First-principles data

| Compound | Symmetry | Case | Theory | Result | observed |
|---|---|---|---|---|---|
| Pd3Au3In | R-3m | - | r²SCAN | electron occupation of the 5p subshell per indium atom 1.9; DOS-weighted average of E − E_F over occupied In 5p states -3.82 eV | - |
| Lu2MoO6 | No. 15 | - | strained cells' levels (r2SCAN, without spin-orbit coupling) | deformation potential constant E_1 for electrons 1.5 eV | - |
| Ti2CrAu | No. 123 | - | r²SCAN | optical absorption per unit volume of a small spherical particle in water between 400 and 700 nm 10 μm²/μm³; optical absorption per unit volume of a small spherical particle in water between 700 and 1350 nm 5.5 μm²/μm³ | - |
| VMoC | No. 157 | - | r²SCAN | ΔH_f -0.41 eV per atom | - |
| LiMgPtPb | No. 216 | - | MACE-MPA-0 (machine-learned potential) | Hill-averaged shear modulus G_H 27.12 GPa; Young's modulus E in the Hill approximation 71.85 GPa; c11 86.18 GPa; c12 59.31 GPa; c44 43.26 GPa; Voigt-Reuss-Hill Poisson ratio ν_VRH 0.325 | - |
| N-diniobium pentoxide | - | (100) in-plane biaxial strain of +3% | r²SCAN | cell volume per atom 14.6 Å3/atom | unstrained Nb2O5 (C2/c): volume 11.91 Å³/atom (diffraction) |
| MoCo2NiAl2 | I4mm | - | PBEsol+SOC | total magnetic moment per atom 0.07 μB/atom | - |
| strontium tungsten oxide | No. 15 | Ag on the Sr site, 1 out of 4 | HSE06 | calculated largest E_g near the Fermi energy 3.870 eV; calculated HOMO-LUMO energy gap ΔE_HL 1.412 eV; total spin magnetic moment of the cell 1 μ_B; maximum atom-resolved spin moment 0.495 μ_B | - |